DFT results

1. Ga2O3-doped Ta2O5 glass (6 mol% Ga2O3): r²SCAN+rVV10 (remark: a learned potential made the glass) vibrational entropy at 300 K 2.48 k_B per atom, zero-point energy 71.4 meV/atom
2. GaTe (R3m): r²SCAN+rVV10 isochoric heat capacity (50 K) 20.6 J/(mol K), isochoric heat capacity (100 K) 36.0 J/(mol K), isochoric heat capacity (200 K) 45.4 J/(mol K), isochoric heat capacity (298 K) 47.8 J/(mol K), isochoric heat capacity (600 K) 49.4 J/(mol K), isochoric heat capacity (1000 K) 49.6 J/(mol K); vs expt.: GaTe (C2/m): heat capacity = 11.816 cal/(mol K) (298 K)
3. AsPSc4Te2 (P2/m, No. 10): r2SCAN energy above hull 38 meV/atom, cohesive energy 4.91 eV/atom, states at Fermi level 0.46 per eV per atom, unenhanced Sommerfeld coefficient 8.72 mJ/(mol K²), density 5.01 g/cm³, formation energy with spin-orbit coupling -1.539 eV/atom
4. In0.68Sn0.32O1.66 glass: r²SCAN+rVV10 (remark: a learned potential made the glass) vibrational entropy at 300 K 2.61 k_B per atom, zero-point energy 62.9 meV/atom
5. Pt2RhSnY3Zn2 (Amm2, No. 38): r2SCAN energy above hull 31 meV/atom, cohesive energy 4.91 eV/atom, states at Fermi level 0.62 per eV per atom, unenhanced Sommerfeld coefficient 13.23 mJ/(mol K²), density 9.28 g/cm³, formation energy with spin-orbit coupling -0.967 eV/atom
6. AsCa2MgP (Cmc21, No. 36): r2SCAN lowest optical phonon at the zone centre (negative if imaginary) 99.86 cm⁻¹, mean linear thermal expansion coefficient at 300 K 12.36 10⁻⁶/K, mean Grüneisen parameter at 300 K 1.197, heat capacity at constant pressure at 300 K 116.60 J/(mol K), entropy at 298.15 K 149.15 J/(mol K)
7. high-temperature monoclinic BiO4P: r2SCAN vibrational entropy (50 K) 13.2 J/(mol K), vibrational entropy (100 K) 39.6 J/(mol K), vibrational entropy (200 K) 86.4 J/(mol K), vibrational entropy (298 K) 123.6 J/(mol K), vibrational entropy (600 K) 206.4 J/(mol K), vibrational entropy (1000 K) 276.6 J/(mol K); vs expt.: BiO4P (monoclinic, P21/c): standard entropy = 123 J/(mol K)
8. BiS2 (C2/m, No. 12): r²SCAN+rVV10 vibrational entropy (50 K) 18.3 J/(mol K), vibrational entropy (100 K) 42.9 J/(mol K), vibrational entropy (200 K) 81.9 J/(mol K), vibrational entropy (298 K) 108.6 J/(mol K), vibrational entropy (600 K) 158.7 J/(mol K), vibrational entropy (1000 K) 196.5 J/(mol K)
9. CoCrInS3 (P21/m, No. 11): r2SCAN vibrational entropy (50 K) 31.2 J/(mol K), vibrational entropy (100 K) 72.6 J/(mol K), vibrational entropy (200 K) 144.6 J/(mol K), vibrational entropy (298 K) 196.8 J/(mol K), vibrational entropy (600 K) 296.4 J/(mol K), vibrational entropy (1000 K) 371.4 J/(mol K)
10. MoN2W (P-6m2, No. 187): PBEsol+DMFT electronic heat capacity coefficient γ 7.376 mJ/(mol K²)
11. CGa2NZr4 (P-3m1, No. 164): r2SCAN energy above hull 78 meV/atom, cohesive energy 6.16 eV/atom, states at Fermi level 0.33 per eV per atom, unenhanced Sommerfeld coefficient 6.16 mJ/(mol K²), density 6.65 g/cm³
12. AgTa4Te8 (R-3m, No. 166): r²SCAN+rVV10 energy above hull 114 meV/atom, cohesive energy 4.63 eV/atom, states at Fermi level 0.57 per eV per atom, unenhanced Sommerfeld coefficient 17.4 mJ/(mol K²), density 8.53 g/cm³, formation energy with spin-orbit coupling -0.274 eV/atom
13. Ag3Ca2Sr (P4/mmm, No. 123): r2SCAN energy above hull 43 meV/atom, cohesive energy 2.69 eV/atom, states at Fermi level 0.78 per eV per atom, unenhanced Sommerfeld coefficient 11.04 mJ/(mol K²), density 5.13 g/cm³
14. Al5Rh6Zr (Cmmm, No. 65): r2SCAN energy above hull 28 meV/atom, cohesive energy 5.79 eV/atom, states at Fermi level 0.29 per eV per atom, unenhanced Sommerfeld coefficient 8.0 mJ/(mol K²), density 8.32 g/cm³
15. AlVO4-type AlO4P: r²SCAN, harmonic ratio of the lowest phonon gap's upper edge to its lower (1 if there is no gap) by r2SCAN 1.17, zero-point energy by r2SCAN 103.4 meV per atom, vibrational entropy at 298 K by r2SCAN 71.4 J/(mol K); vs expt.: AlO4P (P3221): standard entropy = 90.78 J/(mol K) (298.15 K, low-temperature calorimetry)
16. Ag2Ge2ScY (P3m1, No. 156): r2SCAN energy above hull 58 meV/atom, cohesive energy 4.21 eV/atom, states at Fermi level 0.12 per eV per atom, unenhanced Sommerfeld coefficient 1.68 mJ/(mol K²), density 6.88 g/cm³
17. C15 Ir2Tm: r2SCAN (remark: 4f levels left out) energy above hull 14 meV/atom, states at Fermi level 0.54 per eV per atom, unenhanced Sommerfeld coefficient 3.81 mJ/(mol K²), density 17.58 g/cm³, formation energy with spin-orbit coupling -0.951 eV/atom
18. Rh2PtIn (I4/mmm): r2SCAN energy above hull 71 meV/atom, cohesive energy 5.00 eV/atom, states at Fermi level 0.96 per eV per atom, unenhanced Sommerfeld coefficient 9.08 mJ/(mol K²), density 13.81 g/cm³, formation energy with spin-orbit coupling -0.258 eV/atom
19. CuInO2 (C2/m, No. 12): PBEsol (remark: doubtful: it relaxed to a cell whose proportions differ from the given one's by over 8%) mean linear thermal expansion coefficient at 300 K 3.367 10⁻⁶/K, mean Grüneisen parameter at 300 K 0.520, heat capacity at constant pressure at 300 K 80.84 J/(mol K), entropy at 298.15 K 97.76 J/(mol K)
20. Co4SnSe8 (F-43m): r2SCAN vibrational entropy (50 K) 36 J/(mol K), vibrational entropy (100 K) 126 J/(mol K), vibrational entropy (200 K) 291 J/(mol K), vibrational entropy (298 K) 407 J/(mol K), vibrational entropy (600 K) 624 J/(mol K), vibrational entropy (1000 K) 788 J/(mol K)
21. PbZn15Ta8N24 (P1), element: Pb: a learned potential, harmonic, at constant volume, without any electrons' part, on a structure that the potential relaxed and DFT didn't harmonic heat capacity at 298 K by a learned potential 912 J/(mol K)
22. HfSe3TeTi (P3m1, No. 156): PBEsol+DMFT electronic heat capacity coefficient γ 4.998 mJ/(mol K²)
23. AsMo (P-6m2, No. 187): PBEsol+DMFT electronic heat capacity coefficient γ 2.348 mJ/(mol K²)
24. GaIr (C2/m, No. 12): r2SCAN energy above hull 0.0 meV/atom, cohesive energy 5.42 eV/atom, states at Fermi level 0.22 per eV per atom, unenhanced Sommerfeld coefficient 1.04 mJ/(mol K²), density 15.55 g/cm³, formation energy with spin-orbit coupling -0.412 eV/atom; vs expt.: GaIr (Pm-3m): formation enthalpy = -86.6 kJ/mol (by direct synthesis calorimetry)
25. Br8KPu2Sn (P2/m, No. 10): r²SCAN+rVV10 energy above hull 119 meV/atom, cohesive energy 3.59 eV/atom, states at Fermi level 0.46 per eV per atom, unenhanced Sommerfeld coefficient 13.1 mJ/(mol K²), density 4.96 g/cm³, formation energy with spin-orbit coupling -1.578 eV/atom
26. ZnO-Ga2O3-SiO2 glass (19 mol% Ga2O3 and 11.9 mol% SiO2, balance ZnO): r²SCAN+rVV10 (remark: a learned potential made the glass) vibrational entropy at 300 K 2.54 k_B per atom, zero-point energy 68.2 meV/atom
27. CaRh2Sn (Fm-3m, No. 225): r2SCAN vibrational entropy (50 K) 13.2 J/(mol K), vibrational entropy (100 K) 47.6 J/(mol K), vibrational entropy (200 K) 102.4 J/(mol K), vibrational entropy (298 K) 139.2 J/(mol K), vibrational entropy (600 K) 207.2 J/(mol K), vibrational entropy (1000 K) 257.6 J/(mol K)
28. Co2MgO4 (Fd-3m, No. 227): first-order quasi-harmonic phonons in HSE06 (with r²SCAN's k-mesh correction) mean linear thermal expansion at 300 K by HSE06 4.4 10⁻⁶/K, mean linear thermal expansion from 300 to 1000 K by HSE06 6.2 10⁻⁶/K, mean Grüneisen parameter at 300 K by HSE06 0.96, thermal pressure coefficient at 300 K by HSE06 2.82 MPa/K, Reuss bulk modulus at 300 K by HSE06 214.0 GPa, heat capacity at constant pressure at 300 K by HSE06 116.9 J/(mol K)
29. CoLaSc2 (C2/m, No. 12): r2SCAN energy above hull 106 meV/atom, cohesive energy 4.22 eV/atom, states at Fermi level 0.93 per eV per atom, unenhanced Sommerfeld coefficient 8.76 mJ/(mol K²), density 4.96 g/cm³
30. InSc2Ni (P4/mmm): PBEsol+DMFT electronic heat capacity coefficient γ 6.304 mJ/(mol K²)
31. GeO4V (I-4, No. 82): r²SCAN+U vibrational entropy (50 K) 15.6 J/(mol K), vibrational entropy (100 K) 39.6 J/(mol K), vibrational entropy (200 K) 85.2 J/(mol K), vibrational entropy (298 K) 123.6 J/(mol K), vibrational entropy (600 K) 209.4 J/(mol K), vibrational entropy (1000 K) 280.8 J/(mol K)
32. BPd2 (Pbcn, No. 60): r²SCAN, harmonic, at constant volume harmonic heat capacity at 298 K by r2SCAN 63.3 J/(mol K)